First-principles data

r2SCAN predicts that strontium palladium silicide (Sr2Pd3Si2) [C2/m] (remark: metallic, and in good metals electrons carry most of the heat) has a K/G of 2.42, a longitudinal speed of sound of 4.19 km/s, a transverse speed of sound of 2.17 km/s, an average acoustic velocity of 2.42 km/s, a θ_D of 261 K and a minimum lattice thermal conductivity of 0.62 W/(m K).
r²SCAN+U+rVV10 predicts that Ba2FeO3Br [P4/nmm] has a K/G of 1.68, a longitudinal speed of sound of 4.25 km/s, a transverse speed of sound of 2.45 km/s, an average acoustic velocity of 2.72 km/s, a θ_D of 306 K and a minimum lattice thermal conductivity of 0.73 W/(m K).
r2SCAN predicts that the Sc-Pt-Cu-Ag compound Sc4PtCu2Ag [R-3m] (remark: metallic, and in good metals electrons carry most of the heat) has a K/G of 2.65, a longitudinal speed of sound of 4.75 km/s, a transverse speed of sound of 2.38 km/s, an average acoustic velocity of 2.67 km/s, a θ_D of 304 K and a minimum lattice thermal conductivity of 0.77 W/(m K).
r2SCAN gives LaFeAl9 [P63/mmc] (remark: metallic, and in good metals electrons carry most of the heat) a K/G of 2.95, a longitudinal speed of sound of 5.88 km/s, a transverse speed of sound of 2.84 km/s, an average acoustic velocity of 3.20 km/s, a θ_D of 367 K and a minimum lattice thermal conductivity of 0.96 W/(m K).
r2SCAN gives the Ba-Ni-Al compound BaNiAl4 [Pmma] (remark: metallic, and in good metals electrons carry most of the heat) a K/G of 1.30, a longitudinal speed of sound of 5.31 km/s, a transverse speed of sound of 3.28 km/s, an average acoustic velocity of 3.61 km/s, a θ_D of 391 K and a minimum lattice thermal conductivity of 0.87 W/(m K).
r2SCAN predicts that FeIr4ZnGa2 [P4/mmm] (remark: metallic, and in good metals electrons carry most of the heat) has a K/G of 2.33, a longitudinal speed of sound of 5.01 km/s, a transverse speed of sound of 2.62 km/s, an average acoustic velocity of 2.93 km/s, a θ_D of 365 K and a minimum lattice thermal conductivity of 1.0 W/(m K).
r²SCAN+U gives titanium vanadium molybdenum oxide (TiV2MoO6) [R3] a K/G of 4.04, a longitudinal speed of sound of 7.15 km/s, a transverse speed of sound of 3.09 km/s, an average acoustic velocity of 3.49 km/s, a θ_D of 470 K and a minimum lattice thermal conductivity of 1.5 W/(m K).
r2SCAN gives magnesium ruthenium iridium silicide (Mg4RuIrSi2) [P-6m2] (remark: metallic, and in good metals electrons carry most of the heat) a K/G of 1.67, a longitudinal speed of sound of 5.86 km/s, a transverse speed of sound of 3.38 km/s, an average acoustic velocity of 3.75 km/s, a θ_D of 437 K and a minimum lattice thermal conductivity of 1.1 W/(m K).
r2SCAN predicts that lanthanum bismuth oxide (LaBiO4) [C2/c] has a K/G of 2.32, a longitudinal speed of sound of 5.00 km/s, a transverse speed of sound of 2.62 km/s, an average acoustic velocity of 2.93 km/s, a θ_D of 355 K and a minimum lattice thermal conductivity of 0.94 W/(m K).
r²SCAN+rVV10 gives InSbTe2 [R-3m] (remark: metallic, and in good metals electrons carry most of the heat) a K/G of 1.57, a longitudinal speed of sound of 3.36 km/s, a transverse speed of sound of 1.97 km/s, an average acoustic velocity of 2.18 km/s, a θ_D of 206 K and a minimum lattice thermal conductivity of 0.41 W/(m K).
r2SCAN gives manganese iron boride (MnFeB2) [P21/m] (remark: metallic, and in good metals electrons carry most of the heat) a K/G of 1.28, a longitudinal speed of sound of 8.48 km/s, a transverse speed of sound of 5.24 km/s, an average acoustic velocity of 5.78 km/s, a θ_D of 852 K and a minimum lattice thermal conductivity of 2.6 W/(m K).
r²SCAN+rVV10 predicts that rubidium gadolinium selenide (RbGdSe2) [R-3m] has a K/G of 1.63, a longitudinal speed of sound of 3.69 km/s, a transverse speed of sound of 2.14 km/s, an average acoustic velocity of 2.38 km/s, a θ_D of 226 K and a minimum lattice thermal conductivity of 0.45 W/(m K).
r2SCAN predicts that rubidium iridium hydride (Rb3Ir2H9) [P63/mmc] has a K/G of 2.10, a longitudinal speed of sound of 2.58 km/s, a transverse speed of sound of 1.39 km/s, an average acoustic velocity of 1.55 km/s, a θ_D of 182 K and a minimum lattice thermal conductivity of 0.46 W/(m K).
r²SCAN+rVV10 predicts that calcium lanthanum gold antimonide (CaLaAu2Sb2) [P63/mmc] (remark: metallic, and in good metals electrons carry most of the heat) has a K/G of 2.13, a longitudinal speed of sound of 3.54 km/s, a transverse speed of sound of 1.90 km/s, an average acoustic velocity of 2.12 km/s, a θ_D of 213 K and a minimum lattice thermal conductivity of 0.46 W/(m K).
r2SCAN gives bismuth platinum oxide (BiPt2O4) [I41/a] (remark: metallic, and in good metals electrons carry most of the heat) a K/G of 3.35, a longitudinal speed of sound of 4.33 km/s, a transverse speed of sound of 2.00 km/s, an average acoustic velocity of 2.25 km/s, a θ_D of 287 K and a minimum lattice thermal conductivity of 0.85 W/(m K).
r2SCAN gives strontium silver scandium fluoride (SrAgScF6) [P-31c] a K/G of 3.31, a longitudinal speed of sound of 4.46 km/s, a transverse speed of sound of 2.07 km/s, an average acoustic velocity of 2.33 km/s, a θ_D of 273 K and a minimum lattice thermal conductivity of 0.74 W/(m K).
r²SCAN+rVV10 gives tin selenide (SnSe2) [I-42d] a K/G of 1.73, a longitudinal speed of sound of 2.61 km/s, a transverse speed of sound of 1.49 km/s, an average acoustic velocity of 1.66 km/s, a θ_D of 158 K and a minimum lattice thermal conductivity of 0.32 W/(m K). In the lab, SnSe2 (1T, CdI2-type, P-3m1) shows a Debye temperature of 180 K (powder, calorimetric, low-temperature heat capacity).
r²SCAN+rVV10 predicts that C5H7N2O3PZn [P21/c] has a K/G of 2.00, a longitudinal speed of sound of 3.81 km/s, a transverse speed of sound of 2.09 km/s, an average acoustic velocity of 2.33 km/s, a θ_D of 326 K and a minimum lattice thermal conductivity of 0.98 W/(m K).
r²SCAN+U gives NiFeTeO6 [P42nm] a K/G of 2.37, a longitudinal speed of sound of 6.98 km/s, a transverse speed of sound of 3.63 km/s, an average acoustic velocity of 4.06 km/s, a θ_D of 551 K and a minimum lattice thermal conductivity of 1.6 W/(m K).
r²SCAN+U gives La5CoRe3O16 [P-1] a K/G of 2.53, a longitudinal speed of sound of 5.36 km/s, a transverse speed of sound of 2.73 km/s, an average acoustic velocity of 3.05 km/s, a θ_D of 387 K and a minimum lattice thermal conductivity of 1.1 W/(m K).
r2SCAN predicts that indium gallium oxide (In2Ga4O9) [P-3c1] has a K/G of 2.50, a longitudinal speed of sound of 6.89 km/s, a transverse speed of sound of 3.52 km/s, an average acoustic velocity of 3.94 km/s, a θ_D of 534 K and a minimum lattice thermal conductivity of 1.6 W/(m K).
r2SCAN gives the Ba-Ag-Ga compound BaAg2Ga2 [I4/mmm] (remark: metallic, and in good metals electrons carry most of the heat) a K/G of 2.66, a longitudinal speed of sound of 3.47 km/s, a transverse speed of sound of 1.74 km/s, an average acoustic velocity of 1.95 km/s, a θ_D of 203 K and a minimum lattice thermal conductivity of 0.47 W/(m K).
r²SCAN+U gives barium manganese vanadium oxide (BaMnV2O8) [P-3] a K/G of 1.09, a longitudinal speed of sound of 4.64 km/s, a transverse speed of sound of 2.98 km/s, an average acoustic velocity of 3.27 km/s, a θ_D of 404 K and a minimum lattice thermal conductivity of 1.0 W/(m K).
r2SCAN predicts that erbium gallium oxide (Er3Ga5O12) [Ia-3d] has a K/G of 1.97, a longitudinal speed of sound of 6.34 km/s, a transverse speed of sound of 3.49 km/s, an average acoustic velocity of 3.89 km/s, a θ_D of 515 K and a minimum lattice thermal conductivity of 1.5 W/(m K).